DFT results

formula	symmetry	system	method	result	experiment
trigonal scandium indium nitride (Sc₂InN₃)	P3̄m1	+1% uniaxial strain along [0001]	r²SCAN	a 3.234 Å; c-axis lattice parameter 7.917 Å; volumetric mass density 5.715 g/cm³; mean NN distance 2.270 Å; smallest first-neighbour distance of indium 2.324 Å; largest In–ligand distance in the first coordination shell 2.324 Å	-
monoclinic Pb₄B₂O₁₀S	P2₁/c	-	HSE	a 7.038 Å; cell length b 16.071 Å; c-axis lattice parameter 9.634 Å; lattice angle β 109.31 degrees	-
orthorhombic zirconium disilicide	Cmcm	+2.25% uniaxial strain along [100]	r²SCAN	a 3.771 Å; cell length b 14.77 Å; c-axis lattice parameter 3.648 Å; volumetric mass density 4.819 g/cm³; mean NN distance 2.585 Å; smallest first-neighbour distance of zirconium 2.738 Å	ZrSi2 (Cmcm): a = 3.706, b = 14.735, c = 3.672 Å (diffraction, on the paper's own axes); unstrained ZrSi2 (orthorhombic, Cmcm): density = 4880 kg/m³
tetragonal titanium nickel arsenide (TiNi₅As)	P4/mmm	-	r²SCAN	a 3.617 Å; c-axis lattice parameter 6.541 Å	-
monoclinic Sn₂TaSSe₅	Cm	-	r2SCAN+D3(BJ)	a 13.86 Å; cell length b 3.690 Å; c-axis lattice parameter 9.163 Å; volumetric mass density 6.185 g/cm³; mean NN distance 2.592 Å; lattice parameter β (conventional cell) 104.4 degrees	-
trigonal Pt₃SnS₄Se₄	P3m1	at 1 GPa	r2SCAN+D3(BJ)	a 3.660 Å; c-axis lattice parameter 21.08 Å; volumetric mass density 7.797 g/cm³; mean NN distance 2.492 Å; smallest first-neighbour distance of sulfur 2.409 Å; largest S–ligand distance in the first coordination shell 2.570 Å	-
Zn4Al3	P63/m	-	r²SCAN	a 7.316 Å; c-axis lattice parameter 4.609 Å; volumetric mass density 5.324 g/cm³; mean NN distance 2.723 Å; smallest interatomic separation 2.718 Å	-
Sr2Cu3O5	Cmmm	In substituting for Cu (site 1 of 2), 1 in 12	r²SCAN	a 3.948 Å; cell length b 19.67 Å; c-axis lattice parameter 3.456 Å; avg. dopant–NN distance (4 neighbors) 2.067 Å; change in cell volume per atom 2.072 %	-
B19 PtMo	-	-	vdW-DF2	a 4.616 Å; cell length b 2.830 Å; c-axis lattice parameter 5.107 Å	a = 4.475, b = 2.729, c = 4.914 Å (on the paper's own axes)
cubic strontium tin sulfide (SrSnS₃)	Pm3̄m	at 12 GPa	r²SCAN	a 4.775 Å; volumetric mass density 4.614 g/cm³; mean NN distance 2.585 Å; mean Sr-site bond distance (CN = 12) 3.376 Å	-
rhombohedral sodium barium bismuth oxide (NaBa₃BiO₆)	R3̄c	-	r²SCAN	a 10.43 Å; c-axis lattice parameter 12.12 Å	-
CoPd2Ni2	I4/mmm	-	r²SCAN	a 2.637 Å; c-axis lattice parameter 18.02 Å	-